Computed values

BPS4 (I-4)
functional: r2SCAN+rVV10
calculated band gap: 2.72 eV
observed: BPS4 (alloy, Ibam): band gap = 3.3 eV (UV-vis-NIR spectroscopy)

CrSeBr (Pmmn)
functional: r2SCAN, averaged at 300 K
⟨m_h*⟩: 0.21 m0

SrBi (P63/mmc, #194)
functional: DFT-PBE
magnetization M: 0.00 μ_B/atom

ordered InI0.5Br0.5 (Amm2, #38)
functional: r2SCAN+rVV10
remark: without LO-TO splitting
highest Γ-point phonon frequency: 97 cm^-1

Ba3SrSnTeS4 (P4/nmm, #129)
functional: DFT-r2SCAN
ΔH_f: -1.97 eV/atom

Na5AgTe3 (I-4m2)
functional: r2SCAN+rVV10
calculated band gap: 1.91 eV

HfSiO4 (I41/amd), at 3 GPa
functional: GLLB-SC
calculated direct band gap: 9.061 eV

PdPtBr8 (I-4)
functional: r2SCAN+rVV10
magnetization M: 0.00 μ_B/atom

CsClF2 (R-3m, #166)
functional: HSE06, of the electrons alone, at long wavelengths
refractive index anisotropy (Δn): 0.193
refractive index n: 1.396

HfRu2Si2 (I4/mmm, #139)
functional: DFT-r2SCAN
mass per unit volume: 9.47 g/cm³
cohesion energy: 6.44 eV/atom
DOS at the Fermi level: 0.29 per eV per atom

KFe2As2 (I4/mmm), (101) surface, 7.1 Å film
functional: DFT-PBEsol
mean distance to the closest neighbouring atom: 2.498 Å
film thickness (nucleus to nucleus): 6.147 Å
shortest interatomic distance: 2.279 Å

blue gold (AuIn2), (001) biaxial strain, ε = -2%
functional: CHGNet 0.3.0 (machine-learned potential)
atomic volume: 24.9 Å³/atom
observed: unstrained AuIn2 (Fm-3m): volume = 22.91 Å³/atom (diffraction)